DFT results

## Sr3Ru2Ge7 (Cmmm)
r²SCAN results
V/N: 22 A^3/atom

## monoclinic HoCrO4Br (C2/m)
r²SCAN results
V/N: 16 A^3/atom

## trigonal BaTaNbO6 (P3)
r2SCANh results
V/N: 16 A^3/atom

## monoclinic AuBO2 (P21)
r²SCAN results
V/N: 11 A^3/atom

## tetragonal MgCr2Pd5Pt4 (P4/mmm)
r²SCAN results
V/N: 15 A^3/atom

## orthorhombic C10H8Br2CdN2 (Pban)
r2SCAN+rVV10 results
V/N: 12 A^3/atom
expt.: volume 12.55 Å³/atom (293 K, diffraction)

## Zr2S3Se (Fmm2), at 8 GPa
GFN1-xTB (tight binding) results
V/N: 18 A^3/atom

## C7H3F2As (P21/m), at 4 GPa
vdW-DF2 results
V/N: 11 A^3/atom